DFT results

diopside (CaMgSi2O6)
functional: hybrid DFT (HSE06)
electronic permittivity: 2.78
refractive index: 1.67
birefringence: 0.034
reflectance below the gap: 0.063
electronic polarisability: 9.77 Å³ per formula unit
measured: refractive index = 1.695 (powder, white light), size of the birefringence = 0.03 (diopside, at 589 nm)

BiSc2TaO8 (space group Cmmm, no. 65)
functional: hybrid DFT (HSE06)
electronic permittivity: 4.72
refractive index: 2.17
birefringence: 0.322
reflectance below the gap: 0.137
electronic polarisability: 19.6 Å³ per formula unit

NaCrF6 (space group Pnma, no. 62)
functional: r2SCAN+U and HSE06
electronic permittivity: 2.33
ionic permittivity: 3.29
refractive index: 1.53
birefringence: 0.025
reflectance below the gap: 0.044
electronic polarisability: 7.67 Å³ per formula unit

Ta9O21(PO4) (space group I-4, no. 82)
functional: hybrid DFT (HSE06)
electronic permittivity: 4.16
refractive index: 2.04
birefringence: 0.040
reflectance below the gap: 0.117
electronic polarisability: 57.2 Å³ per formula unit

Ba2CaIn2P4 (space group C2/m, no. 12)
functional: hybrid DFT (HSE06)
electronic permittivity: 8.69
refractive index: 2.95
birefringence: 0.169
reflectance below the gap: 0.243
electronic polarisability: 41.4 Å³ per formula unit

Na2BaSi2O6 (space group P21)
functional: DFT (r2SCAN)
electronic permittivity: 2.61
ionic permittivity: 5.54
refractive index: 1.62
birefringence: 0.020
reflectance below the gap: 0.055
electronic polarisability: 12.9 Å³ per formula unit

AuVS2 (space group P6_3/mmc, no. 194)
functional: r2SCAN+U and HSE06
electronic permittivity: 11.3
ionic permittivity: 0.66
refractive index: 3.36
birefringence: 0.157
reflectance below the gap: 0.293
electronic polarisability: 13.7 Å³ per formula unit

Ca5P3H (space group P63/mcm)
functional: DFT (r2SCAN)
electronic permittivity: 7.81
ionic permittivity: 24.4
refractive index: 2.79
birefringence: 0.127
reflectance below the gap: 0.224
electronic polarisability: 32.0 Å³ per formula unit

MgCdZn2S4 (space group I-42m, no. 121)
functional: hybrid DFT (HSE06)
electronic permittivity: 4.76
refractive index: 2.18
birefringence: 0.002
reflectance below the gap: 0.138
electronic polarisability: 23.0 Å³ per formula unit

zircon-type NdCrO4
functional: hybrid DFT (HSE06)
electronic permittivity: 3.93
refractive index: 1.98
birefringence: 0.185
reflectance below the gap: 0.109
electronic polarisability: 10.1 Å³ per formula unit

cotunnite-type CaH2
functional: DFT (r2SCAN)
electronic permittivity: 4.10
ionic permittivity: 6.79
refractive index: 2.02
birefringence: 0.047
reflectance below the gap: 0.115
electronic polarisability: 4.29 Å³ per formula unit

α-Sr3(PO4)2 (space group R-3m, no. 166)
functional: DFT (r2SCAN)
electronic permittivity: 2.96
ionic permittivity: 13.0
refractive index: 1.72
birefringence: 0.008
reflectance below the gap: 0.070
electronic polarisability: 15.7 Å³ per formula unit

Ba3TiSn2O9 (space group P-3m1, no. 164)
functional: DFT (r2SCAN)
electronic permittivity: 4.68
ionic permittivity: 24.3
refractive index: 2.16
birefringence: 0.009
reflectance below the gap: 0.135
electronic polarisability: 26.9 Å³ per formula unit

Hg2WO4 (space group C2/c, no. 15)
functional: hybrid DFT (HSE06)
electronic permittivity: 5.19
refractive index: 2.28
birefringence: 0.439
reflectance below the gap: 0.152
electronic polarisability: 16.0 Å³ per formula unit

V3O6(AsO4) (space group P-4m2, no. 115)
functional: hybrid DFT (HSE06)
electronic permittivity: 4.45
refractive index: 2.11
birefringence: 0.486
reflectance below the gap: 0.127
electronic polarisability: 22.0 Å³ per formula unit

NASICON-type CaZr4(PO4)6
functional: DFT (r2SCAN)
electronic permittivity: 2.87
ionic permittivity: 6.29
refractive index: 1.69
birefringence: 0.005
reflectance below the gap: 0.066
electronic polarisability: 46.9 Å³ per formula unit

Ba2Ti6O13 (space group C2/m, no. 12)
functional: hybrid DFT (HSE06)
electronic permittivity: 6.14
refractive index: 2.48
birefringence: 0.572
reflectance below the gap: 0.180
electronic polarisability: 40.7 Å³ per formula unit

Ag3PSe4 (space group I-42m, no. 121)
functional: r2SCAN and r2SCAN+rVV10
remark: has imaginary modes
electronic permittivity: 8.89
refractive index: 2.98
birefringence: 0.004
reflectance below the gap: 0.248
electronic polarisability: 34.1 Å³ per formula unit
highest polar longitudinal frequency: 393 cm-1

B1 MgS
functional: r2SCAN0
electronic permittivity: 4.66
measured: electronic permittivity = 5.1 (rock salt)

B4C (space group Cm)
functional: DFT (r2SCAN)
electronic permittivity: 6.77
ionic permittivity: 1.04
refractive index: 2.60
birefringence: 0.040
reflectance below the gap: 0.198
electronic polarisability: 5.67 Å³ per formula unit
measured: B4C (R-3m): refractive index = 3.19 (at 18500 nm)

Ag2MgGaF7 (space group Imma)
functional: hybrid DFT (HSE06)
electronic permittivity: 2.34
refractive index: 1.53
birefringence: 0.013
reflectance below the gap: 0.044
electronic polarisability: 10.5 Å³ per formula unit

LiSiON (space group Pca21)
functional: DFT (r2SCAN)
electronic permittivity: 3.18
ionic permittivity: 3.94
refractive index: 1.78
birefringence: 0.117
reflectance below the gap: 0.079
electronic polarisability: 3.93 Å³ per formula unit

FeSi4As4 (space group P1, no. 1)
functional: hybrid DFT (HSE06)
electronic permittivity: 14.3
refractive index: 3.78
birefringence: 0.195
reflectance below the gap: 0.338
electronic polarisability: 31.4 Å³ per formula unit

Gd2Te4O11 (space group C2/c, no. 15)
functional: r2SCAN and HSE06
electronic permittivity: 4.19
ionic permittivity: 17.5
refractive index: 2.05
birefringence: 0.266
reflectance below the gap: 0.118
electronic polarisability: 31.1 Å³ per formula unit